DFT results

- melt-quenched amorphous ZnInMgOx (Zn:In:Mg = 64:26:10): r²SCAN with HSE06's shift (remark: a learned potential made the glass) RI at 633 nm 2.100
- NSY2 (space group No. 160): r²SCAN ħω_p (intraband, unscreened) 2.61 eV, lowest of the three principal unscreened plasma energies 1.83 eV, lowest-energy plasmon 0.86 eV, threshold photon energy ħω_ib for interband absorption 1.15 eV, above-plasmon transparency window width 0.29 eV, opaque-surface solar absorptance α_sol 69 %
- melt-quenched amorphous TaHfZrOx (Ta:Hf:Zr = 72:15:13): r²SCAN+rVV10 (remark: a learned potential made the glass; this method failed its lab check; its conductivities tend to be low) Allen-Feldman thermal conductivity at 100 K 0.375 W m-1 K-1, Allen-Feldman thermal conductivity at 150 K 0.509 W m-1 K-1, Allen-Feldman thermal conductivity at 200 K 0.606 W m-1 K-1, Allen-Feldman thermal conductivity at 250 K 0.678 W m-1 K-1, Allen-Feldman thermal conductivity at 400 K 0.799 W m-1 K-1, Allen-Feldman thermal conductivity at 500 K 0.840 W m-1 K-1
- arsenic(III) sulfide (space group No. 166): r²SCAN+rVV10 electric field gradient V_zz at As -0.20 ×10²¹ V/m², quadrupole asymmetry parameter for arsenic 0.00, absolute value of eQV_zz/h at the arsenic nucleus 1.51 MHz, position of the highest-frequency peak in the arsenic NQR spectrum 0.755 MHz; vs experiment: As2S3 (P21/c): NQR frequency = 71.94 MHz (for As, the higher of two lines of ⁷⁵As, at room temperature, by spin-echo nuclear quadrupole resonance, on a coarse powder)
- Au3Ge4IrSr2 (space group No. 115): r²SCAN formation enthalpy -0.5 eV atom⁻¹
- ZnMnIrO6 (space group P-31c): r²SCAN+U rms thermal displacement of Zn atoms parallel to c at 298 K 0.082 angstrom, 298 K rms displacement ⟨u_⊥c²⟩^(1/2) of zinc atoms 0.081 angstrom, rms thermal displacement of Mn atoms parallel to c at 298 K 0.066 angstrom, 298 K rms displacement ⟨u_⊥c²⟩^(1/2) of manganese atoms 0.056 angstrom, rms thermal displacement of Ir atoms parallel to c at 298 K 0.061 angstrom, 298 K rms displacement ⟨u_⊥c²⟩^(1/2) of iridium atoms 0.051 angstrom
- Ca2MnSe4Sn (space group No. 10), neutral vacancy on the selenium sublattice (next to 3 Ca, 1 Mn and 2 Sn), supercell of 32 atoms: r²SCAN total spin moment per cell 20 μ_B, maximum site-projected spin moment 4.629 μ_B
- BaGeNi(100) (space group No. 129), 10.3 Å thick: LDA WF 2.3 eV